Laboratory data

In the laboratory, Nd2Ti2O7 (P21, Z = 4, 293 K, diffraction) shows a volume of the conventional unit cell of 539 Å³. In the laboratory, Mn3GaC (Pm-3m, Z = 1, powder, diffraction) shows a volume of the conventional unit cell of 59 Å³. According to lab measurements, Na3Li(SO4)2(H2O)6 (R3c, hexagonal axes, 192 atoms per cell) has a volume of the conventional unit cell of 1860 Å³. According to lab measurements, BaNiS2 (tetragonal layered, edge-sharing NiS5 pyramids, P4/nmm, Z = 2, single crystal, single-crystal x-ray diffraction) has a volume of the conventional unit cell of 175 Å³. According to lab measurements, Bi2Se3 (R-3m, hexagonal axes, 15 atoms per cell, diffraction) has a volume of the conventional unit cell of 426 Å³. According to lab measurements, ScPO4 (I41/amd, 24 atoms per cell, diffraction) has a volume of the conventional unit cell of 252 Å³. According to lab measurements, V3Al (A15, Pm-3n, 8 atoms per cell) has a volume of the conventional unit cell of 113 Å³. In the laboratory, LiGd3GeS7 (hexagonal, P63, 24 atoms per cell) shows a volume of the conventional unit cell of 488 Å³. According to lab measurements, KAlF4 (P4/mbm, Z = 2, diffraction) has a volume of the conventional unit cell of 156 Å³. In the laboratory, Sr2CrOsO6 (R-3, hexagonal axes, 30 atoms per cell, 2 K, neutron powder diffraction) shows a volume of the conventional unit cell of 354 Å³. In the laboratory, SrC2S2N2 (C2/c, Z = 4, diffraction) shows a volume of the conventional unit cell of 535 Å³. In the laboratory, PI3 (hexagonal, P63, 8 atoms per cell) shows a volume of the conventional unit cell of 327 Å³. In the laboratory, BaTiF6 (R-3m, hexagonal axes, 24 atoms per cell, single crystal, single-crystal X-ray diffraction) shows a volume of the conventional unit cell of 341 Å³. In the laboratory, HgC6N5H5S2 (C2/c, Z = 8, 298 K, diffraction) shows a volume of the conventional unit cell of 2160 Å³. In the laboratory, CsPbI3 (Pnma, 20 atoms per cell, powder X-ray diffraction) shows a volume of the conventional unit cell of 892 Å³. In the laboratory, Yb3Al5O12 (Ia-3d, 160 atoms per cell, 293 K, diffraction) shows a volume of the conventional unit cell of 1700 Å³. In the laboratory, Co21Zr2B6 (Cr23C6 type (tau), Fm-3m, Z = 4) shows a volume of the conventional unit cell of 1190 Å³. In the laboratory, Ho4NiB14 (P4/mnc, Z = 2, 298 K) shows a volume of the conventional unit cell of 388 Å³. According to lab measurements, PtTe2 (CdI2 type, P-3m1, 3 atoms per cell, 864 K) has a volume of the conventional unit cell of 75 Å³. In the laboratory, TaAs (body-centered tetragonal, I41md, 8 atoms per cell) shows a volume of the conventional unit cell of 137 Å³. In the laboratory, Cu9S5 (R-3m, hexagonal axes, 42 atoms per cell, diffraction) shows a volume of the conventional unit cell of 644 Å³. According to lab measurements, Bi2K (C15, Fd-3m, Z = 8) has a volume of the conventional unit cell of 858 Å³. According to lab measurements, (NH4)2CuCl4(H2O)2 (tetragonal, P42/mnm, 42 atoms per cell) has a volume of the conventional unit cell of 459 Å³. According to lab measurements, C7H4ClFO2 (P-1, 30 atoms per cell, 100 K, diffraction) has a volume of the conventional unit cell of 331 Å³. According to lab measurements, Er5Si3 (Mn5Si3 type, P63/mcm, Z = 2) has a volume of the conventional unit cell of 370 Å³. According to lab measurements, LiSi (I41/a, 32 atoms per cell, 293 K, diffraction) has a volume of the conventional unit cell of 502 Å³. In the laboratory, H6C2N2O (P21/c, Z = 4, 223 K, diffraction) shows a volume of the conventional unit cell of 392 Å³. In the laboratory, Ba3ZnTa2O9 (1:2 ordered hexagonal perovskite, P-3m1, 15 atoms per cell) shows a volume of the conventional unit cell of 205 Å³. According to lab measurements, Gd2BO3F3 (P21/c, Z = 8, diffraction) has a volume of the conventional unit cell of 856 Å³. According to lab measurements, NiAl2O4 (Fd-3m, Z = 8) has a volume of the conventional unit cell of 518 Å³. In the laboratory, Ta3MnAl2C (eta (filled Ti2Ni type), Fd-3m, 112 atoms per cell) shows a volume of the conventional unit cell of 1560 Å³. In the laboratory, NaZr2FeF11 (C2/m, Z = 2, 293 K, diffraction) shows a volume of the conventional unit cell of 425 Å³.